Crystal; Symmetry; System; Theory; Remark; Result; experimental value
Hf2TlC; P63/mmc; -; r2SCAN; metallic, and in good metals electrons carry most of the heat; "electronic thermal conductivity by Wiedemann Franz at 300 K 62 W/(m K); bulk over shear modulus 1.48; longitudinal sound speed 4.42 km/s; transverse sound speed 2.63 km/s; mean sound speed 2.92 km/s; Debye temperature 333 K; minimum lattice thermal conductivity 0.79 W/(m K)"; -
Sc2MgGa; P4/mmm, #123; -; r2SCAN; metallic, and in good metals electrons carry most of the heat; "electronic thermal conductivity by Wiedemann Franz at 300 K (PBEsol) 23 W/(m K); bulk over shear modulus 1.95; longitudinal sound speed 5.46 km/s; transverse sound speed 3.02 km/s; mean sound speed 3.36 km/s; Debye temperature 366 K; minimum lattice thermal conductivity 0.86 W/(m K)"; -
Cu6ZnSi; P-6m2, #187; -; r2SCAN; metallic, and in good metals electrons carry most of the heat; "electronic thermal conductivity by Wiedemann Franz at 300 K 110 W/(m K); bulk over shear modulus 3.09; longitudinal sound speed 5.21 km/s; transverse sound speed 2.48 km/s; mean sound speed 2.78 km/s; Debye temperature 365 K; minimum lattice thermal conductivity 1.1 W/(m K)"; -
CaMgPt2Al; I-4m2, #119; -; r2SCAN; metallic, and in good metals electrons carry most of the heat; "electronic thermal conductivity by Wiedemann Franz at 300 K 77 W/(m K); bulk over shear modulus 3.34; longitudinal sound speed 4.08 km/s; transverse sound speed 1.89 km/s; mean sound speed 2.12 km/s; Debye temperature 235 K; minimum lattice thermal conductivity 0.60 W/(m K)"; -
Ti4Ru3Al; Pmmm, #47; -; r2SCAN; metallic, and in good metals electrons carry most of the heat; "electronic thermal conductivity by Wiedemann Franz at 300 K 24 W/(m K); bulk over shear modulus 2.18; longitudinal sound speed 6.60 km/s; transverse sound speed 3.52 km/s; mean sound speed 3.93 km/s; Debye temperature 477 K; minimum lattice thermal conductivity 1.3 W/(m K)"; -
CrAu4; I4/m; at 300 K; r2SCAN; "metallic, and in good metals electrons carry most of the heat; the lattice part leaves out scattering by electrons, so may be too high"; "electronic thermal conductivity by Wiedemann Franz at 300 K (PBEsol) 92 W/(m K); lattice thermal conductivity (a) 1.8 W/(m K); lattice thermal conductivity (b) 1.8 W/(m K); lattice thermal conductivity (c) 1.7 W/(m K)"; -
Ti4InC2As; P-6m2, #187; -; r2SCAN; metallic, and in good metals electrons carry most of the heat; "electronic thermal conductivity by Wiedemann Franz at 300 K 29 W/(m K); bulk over shear modulus 1.60; longitudinal sound speed 6.84 km/s; transverse sound speed 3.99 km/s; mean sound speed 4.43 km/s; Debye temperature 545 K; minimum lattice thermal conductivity 1.4 W/(m K)"; -
Ni2N; P4/mmm, #123; -; r2SCAN; metallic, and in good metals electrons carry most of the heat; "electronic thermal conductivity by Wiedemann Franz at 300 K (PBEsol) 17 W/(m K); bulk over shear modulus 2.92; longitudinal sound speed 6.81 km/s; transverse sound speed 3.30 km/s; mean sound speed 3.71 km/s; Debye temperature 525 K; minimum lattice thermal conductivity 1.7 W/(m K)"; -
Pt; Fm-3m, #225; -; r2SCAN; metallic, and in good metals electrons carry most of the heat; "electronic thermal conductivity by Wiedemann Franz at 300 K 79 W/(m K); bulk over shear modulus 5.41; longitudinal sound speed 4.00 km/s; transverse sound speed 1.54 km/s; mean sound speed 1.75 km/s; Debye temperature 210 K; minimum lattice thermal conductivity 0.64 W/(m K)"; longitudinal speed of sound 4080 m/s (fcc, 293 K), transverse speed of sound 1.67 km/s (298 K), mean speed of sound 1.933 km/s (Debye average of CRC Handbook measured speeds), Debye temperature 234 K (fcc, bulk value)
fcc Pb; -; -; r2SCAN; metallic, and in good metals electrons carry most of the heat; "electronic thermal conductivity by Wiedemann Franz at 300 K 40 W/(m K); bulk over shear modulus 4.11; longitudinal sound speed 2.31 km/s; transverse sound speed 0.99 km/s; mean sound speed 1.12 km/s; Debye temperature 106 K; minimum lattice thermal conductivity 0.24 W/(m K)"; longitudinal speed of sound 2.16 km/s (polycrystal, 295 K), transverse speed of sound 700 m/s (293 K), Debye temperature 88 K (fcc)
Ti3O; Cmmm, #65; -; r2SCAN; metallic, and in good metals electrons carry most of the heat; "electronic thermal conductivity by Wiedemann Franz at 300 K 30 W/(m K); bulk over shear modulus 1.54; longitudinal sound speed 7.68 km/s; transverse sound speed 4.53 km/s; mean sound speed 5.02 km/s; Debye temperature 630 K; minimum lattice thermal conductivity 1.7 W/(m K)"; -
Ta; Im-3m, #229; -; r2SCAN; metallic, and in good metals electrons carry most of the heat; "electronic thermal conductivity by Wiedemann Franz at 300 K 51 W/(m K); bulk over shear modulus 3.07; longitudinal sound speed 4.19 km/s; transverse sound speed 2.00 km/s; mean sound speed 2.25 km/s; Debye temperature 255 K; minimum lattice thermal conductivity 0.66 W/(m K)"; longitudinal speed of sound 4240 m/s (293 K), transverse speed of sound 2036 m/s, or 2.036 km/s (293 K), Debye temperature 245 K (bcc, calorimetric, approximate)
PtAg5; P4/mmm; -; r2SCAN; metallic, and in good metals electrons carry most of the heat; "electronic thermal conductivity by Wiedemann Franz at 300 K 250 W/(m K); bulk over shear modulus 3.46; longitudinal sound speed 3.75 km/s; transverse sound speed 1.71 km/s; mean sound speed 1.93 km/s; Debye temperature 224 K; minimum lattice thermal conductivity 0.61 W/(m K)"; -
Ta3WMo2; P4/mmm, #123; -; r2SCAN; metallic, and in good metals electrons carry most of the heat; "electronic thermal conductivity by Wiedemann Franz at 300 K 120 W/(m K); bulk over shear modulus 3.21; longitudinal sound speed 4.78 km/s; transverse sound speed 2.24 km/s; mean sound speed 2.52 km/s; Debye temperature 294 K; minimum lattice thermal conductivity 0.79 W/(m K)"; -
LaRh3B2; P6/mmm; -; r2SCAN; metallic, and in good metals electrons carry most of the heat; "electronic thermal conductivity by Wiedemann Franz at 300 K 23 W/(m K); bulk over shear modulus 2.18; longitudinal sound speed 5.97 km/s; transverse sound speed 3.19 km/s; mean sound speed 3.56 km/s; Debye temperature 444 K; minimum lattice thermal conductivity 1.2 W/(m K)"; Debye temperature 518 K (hexagonal kagome-layered structure, calorimetric, heat capacity)
Li2MgIn; Fm-3m, #225; -; r2SCAN; metallic, and in good metals electrons carry most of the heat; "electronic thermal conductivity by Wiedemann Franz at 300 K 82 W/(m K); bulk over shear modulus 1.37; longitudinal sound speed 4.39 km/s; transverse sound speed 2.67 km/s; mean sound speed 2.95 km/s; Debye temperature 332 K; minimum lattice thermal conductivity 0.77 W/(m K)"; -